Benchmark for AlSb (F-43m)

Shear modulus: calculated: PBE 28.95 GPa; vdW-DF2 26.73 GPa; PBE0 33.3 GPa; PBEsol 28.8 GPa; LDA 30.52 GPa; HSE06 32.75 GPa; revPBE+D3 29.7 GPa; PET-MAD-S 1.6+D3(BJ) (machine-learned potential) 26.25 GPa; r2SCAN+D3 32.8 GPa; optB88-vdW 28.78 GPa; r2SCANh 33.7 GPa; LAK 33.7 GPa; r2SCAN+D3(BJ) 32.59 GPa; PET-OMAD-S (machine-learned potential) 29.35 GPa | measured: 31.9 GPa
Entropy at 300 K: calculated: PET-OMAD-S (machine-learned potential) 65.12 J/(K mol AlSb); PBEsol 66.54 J/(K mol AlSb); LDA 65.72 J/(K mol AlSb); PBE 66.74 J/(K mol AlSb) | measured: 15.53 cal/(mol K) (standard entropy, 298 K); 63 J/(mol K) (standard entropy, zincblende, 298 K)
Volume: calculated: LDA 28.41 Å³/atom; PBE+D3+SOC 29.89 Å³/atom; MACE-MPA-0+D3(BJ) (machine-learned potential) 28.93 Å³/atom; PET-OMat-S+D3(BJ) (machine-learned potential) 29.13 Å³/atom; rSCAN 29.35 Å³/atom; RPBE+D3 29.64 Å³/atom; r2SCAN+D4 29.17 Å³/atom; PET-OMat (a learned potential that was trained on PBE), at its own relaxed structure and not DFT's 30.23 Å³/atom; r2SCAN 29.47 Å³/atom; PET-OMAD-S+D3(BJ) (machine-learned potential) 28.2 Å³/atom; vdW-DF-C09 29.78 Å³/atom; PBE0 29.33 Å³/atom; PBE 30.16 Å³/atom; PBEsol+D3(BJ)-ATM 28.37 Å³/atom | measured: 28.86 Å³/atom (diffraction)